Calculated properties

Q: What does HSE06 give for trigonal KMgPCl6 (P312) (+2.4% equibiaxial strain in (10-10))?
A: The calculated smallest direct gap is 4.166 eV.

Q: What does evGW@r²SCAN give for RbAgTe (P63/mmc)?
A: The calculated smallest direct gap is 1.525 eV.

Q: What does PBEsol0 give for tetragonal In4PAs2Sb (I-4)?
A: The calculated smallest direct gap is 0.897 eV.

Task: estimate the HSE06 result for tetragonal SrLa2S2F4 (I4/mmm) (-1% equibiaxial strain in (001)).
Answer: calculated smallest direct gap 2.644 eV, energy relative to the unstrained cell 1.779 meV/atom and mean in-plane stress, positive in tension -1.596 GPa

Q: What does B1WC give for orthorhombic Ga4AlP4Sb (Imm2) (-3% equibiaxial strain in (001))?
A: The calculated smallest direct gap is 1.460 eV.

Q: What does GW (G₀W₀@r²SCAN) give for Nb3VO8F4 (Pmm2)?
A: The calculated smallest direct gap is 3.387 eV.

Q: What does HSE06+D3(BJ) give for monoclinic C6H6ClN (P21/m)?
A: The calculated smallest direct gap is 4.901 eV.

Q: What does evGW0@PBEsol give for rhombohedral Ga7NAs6 (R3)?
A: The calculated smallest direct gap is 1.040 eV.

Q: What does HSE06 give for tetragonal CsRbK2Sr4Bi4 (I4mm) (+1.6% equibiaxial strain in (001))?
A: The calculated smallest direct gap is 1.268 eV, the hole mass (harmonic mean over directions) is 0.792 m_e and the median energy of the optical transitions is 3.401 eV.

Q: What does HSE06 give for trigonal ZrPt3S8 (P-3m1)?
A: The calculated smallest direct gap is 1.611 eV and the hole mass (harmonic mean over directions) is 1.439 m_e.

Task: estimate the HISS result for monoclinic BaAs2Sb (C2/m).
Answer: calculated smallest direct gap 1.367 eV and hole mass (harmonic mean over directions) 0.861 m_e

Q: What does HSE06 give for triclinic LiI2 (P-1)?
A: The calculated smallest direct gap is 2.421 eV.

Q: What does LDA give for triclinic C5H5NTe3 (P-1) (pressure: 4.5 GPa) (remark: doubtful: the gap is so narrow that the bands may be crossed or inverted)?
A: The calculated smallest direct gap is 0.234 eV.

Q: What does evGW0@r²SCAN give for rhombohedral SbAlF6 (R-3)?
A: The calculated smallest direct gap is 7.992 eV.

Q: What does evGW0@r²SCAN give for tetragonal Cs2SF4Cl2 (I4/m)?
A: The calculated smallest direct gap is 5.004 eV.

Task: estimate the evGW0@r²SCAN result for cubic CaF2 (Fm-3m) (uniaxial [111] strain of -1.5%).
Answer: calculated smallest direct gap 11.60 eV
Experiment gives unstrained CaF2 (fluorite, Fm-3m) a smallest direct gap of 11.7 eV (single crystal, Γ15-Γ1 interband transition, above exciton peak, reflection spectra).

Task: estimate the RS-DDH result for monoclinic Sr2GeO4 (P21/m).
Answer: calculated smallest direct gap 6.784 eV

Task: estimate the HSE06+D3 result for monoclinic Be2Br3I (Cm).
Answer: calculated smallest direct gap 6.191 eV

Q: What does r²SCAN give for monoclinic Cd2Ge2PAs3 (C2)?
A: The calculated smallest direct gap is 0.376 eV.

Task: estimate the HSE06 result for CsZn4BiAs2 (P4/mmm) (at 2 GPa) (remark: doubtful).
Answer: calculated smallest direct gap 0.243 eV

Q: What does r²SCAN+rVV10 give for orthorhombic SnO (Pmn21) (-1% equibiaxial strain in (100))?
A: The calculated smallest direct gap is 2.283 eV.
In the lab, unstrained SnO (P4/nmm) shows a smallest direct gap of 2.27 eV.

Q: What does GLLB-SC give for hexagonal NaNbO2 (P63/mmc)?
A: The calculated smallest direct gap is 2.529 eV.

Task: estimate the HSE06+D3(BJ) result for monoclinic C11H7N (P21) (+0.75% equibiaxial strain in (001)).
Answer: calculated smallest direct gap 3.471 eV and hole mass (harmonic mean over directions) 2.631 m_e

Task: estimate the PBE0 result for cubic Sr4Te3S (Pm-3m) (uniaxial [001] strain of +2%).
Answer: calculated smallest direct gap 3.490 eV

Q: What does HSE06 give for orthorhombic MgLaNO (Pca21)?
A: The calculated smallest direct gap is 2.573 eV.

Q: What does TASK give for monoclinic YNbO4 (+1.12% shear deformation between [100] and [010])?
A: The calculated smallest direct gap is 4.911 eV.
In experiments on unstrained YNbO4 (monoclinic fergusonite, C2/c), the band gap is 4.55 eV (powder, UV-vis diffuse reflectance).

Q: What does GW (G₀W₀@PBEsol) give for α-AgGaO2 (R-3m) (+2.25% shear strain between [1-100] and [11-20])?
A: The calculated smallest direct gap is 3.074 eV.
Measurements on unstrained AgGaO2 (β, Pna21) find a band gap of 2.1 eV.

Q: What does RS-DDH give for Sr2NI (R-3m)?
A: The calculated smallest direct gap is 3.336 eV.

Q: What does r²SCAN0 give for hexagonal SiC (P-6m2) (pressure: 1 GPa)?
A: The calculated smallest direct gap is 3.624 eV.
Experiment gives SiC (3C, F-43m) at ambient pressure a smallest direct gap of 6.0 eV (298 K).

Task: estimate the HSE06 result for trigonal TlSnSbBr6 (P312) (-3.6% equibiaxial strain in (0001)).
Answer: calculated smallest direct gap 2.631 eV, energy relative to the unstrained cell 7.105 meV/atom and mean in-plane stress, positive in tension -0.779 GPa

Task: estimate the DD-RSH-CAM result for orthorhombic Rb2PtTe2 (Immm).
Answer: calculated smallest direct gap 2.710 eV

Q: What does DSH give for cubic Cs2LiAlH6 (Fm-3m) (at the lattice parameters of Rb2LiAlH6)?
A: The calculated smallest direct gap is 5.040 eV and the median energy of the optical transitions is 9.397 eV.